r²SCAN+U predicts that V₄LiO₁₀ (space group P1̄) (remark: the magnetic order is undecided) has a largest atom-resolved magnetic moment of 0.60 μB, a μ_0M_s of 0.06 T and an E(lowest non-FM order) − E(FM) of 0.0 meV per magnetic atom.
r²SCAN+U predicts that NbCr₂O₆ (space group P4₂/mnm) has a largest atom-resolved magnetic moment of 2.15 μB, a μ_0M_s of 0.62 T, a magnitude of the spin polarisation P at the Fermi energy of 100 % and an E(lowest non-FM order) − E(FM) of 37 meV per magnetic atom.
r2SCAN predicts that ScCrB₂O₆ (space group R3̄) (remark: the magnetic order is undecided) has a largest atom-resolved magnetic moment of 2.46 μB, a μ_0M_s of 0.37 T and an E(lowest non-FM order) − E(FM) of 0.0 meV per magnetic atom.
r2SCAN gives Th2C (space group Fd-3m) (remark: the magnetic order is undecided) a largest atom-resolved magnetic moment of 0.06 μB, a μ_0M_s of 0.09 T and a magnitude of the spin polarisation P at the Fermi energy of 21 %.
r2SCAN gives V₆O₇ (space group Fm3̄m) a largest atom-resolved magnetic moment of 0.87 μB, a μ_0M_s of 0.00 T, a magnitude of the spin polarisation P at the Fermi energy of 6 % and an E(lowest non-FM order) − E(FM) of -28.3 meV per magnetic atom.
r²SCAN+U predicts that Mg7Fe22O40 (space group Cm) has a largest atom-resolved magnetic moment of 4.01 μB, a μ_0M_s of 1.24 T and an E(lowest non-FM order) − E(FM) of -90 meV per magnetic atom.
r²SCAN+U+rVV10 gives V₂Zn₂CuO₈ (space group P1̄) a largest atom-resolved magnetic moment of 0.68 μB, a μ_0M_s of 0.00 T and an E(lowest non-FM order) − E(FM) of -7 meV per magnetic atom.
r2SCAN gives Pd₃Co (space group P6₃/mmc) a largest atom-resolved magnetic moment of 2.35 μB, a μ_0M_s of 0.65 T, a magnitude of the spin polarisation P at the Fermi energy of 73 % and an E(lowest non-FM order) − E(FM) of 30 meV per magnetic atom. When Pd3Co (alloy, Fm-3m) is measured, the saturation moment per atom is 0.85 μB (magnetic induction). When Pd3Co (phase not stated) is measured, the ordered moment is 1.92 μB (for Co, neutron diffraction).
r2SCAN gives YSrO₂ (space group P2₁/m) (remark: the magnetic order is undecided) a largest atom-resolved magnetic moment of 0.07 μB, a μ_0M_s of 0.00 T and a magnitude of the spin polarisation P at the Fermi energy of 24 %.
r²SCAN+rVV10 gives Au₂O₂F₆ (space group C2/m) a largest atom-resolved magnetic moment of 0.56 μB, a μ_0M_s of 0.00 T and an E(lowest non-FM order) − E(FM) of -31 meV per magnetic atom.
r2SCAN predicts that Os₄CoWSc₂B₂ (space group P4/mbm) (remark: the magnetic order is undecided) has a largest atom-resolved magnetic moment of 0.57 μB, a μ_0M_s of 0.00 T, a magnitude of the spin polarisation P at the Fermi energy of 0.00 % and an E(lowest non-FM order) − E(FM) of -1 meV per magnetic atom.
r2SCAN gives Co2NiB2 (space group Pnnm) a largest atom-resolved magnetic moment of 1.18 μB, a μ_0M_s of 0.00 T, a magnitude of the spin polarisation P at the Fermi energy of 0.00 % and an E(lowest non-FM order) − E(FM) of -12 meV per magnetic atom.
r2SCAN gives Ga₅Cr₃Sr (space group P4/nmm) (remark: the magnetic order is undecided) a largest atom-resolved magnetic moment of 3.18 μB, a μ_0M_s of 0.00 T and a magnitude of the spin polarisation P at the Fermi energy of 0.00 %.
r²SCAN+rVV10 predicts that FeIn2Te4 (space group P-3m1) has a largest atom-resolved magnetic moment of 3.39 μB, a μ_0M_s of 0.00 T and an E(lowest non-FM order) − E(FM) of -59 meV per magnetic atom.
r²SCAN+U gives MnFe₃O₁₀P₂ (space group C2) a largest atom-resolved magnetic moment of 4.16 μB, a μ_0M_s of 0.00 T and an E(lowest non-FM order) − E(FM) of -57 meV per magnetic atom.
r²SCAN+rVV10 gives Sc7Pt2Te2 (space group Imm2) (remark: the magnetic order is undecided) a largest atom-resolved magnetic moment of 0.12 μB, a μ_0M_s of 0.03 T and a magnitude of the spin polarisation P at the Fermi energy of 7 %.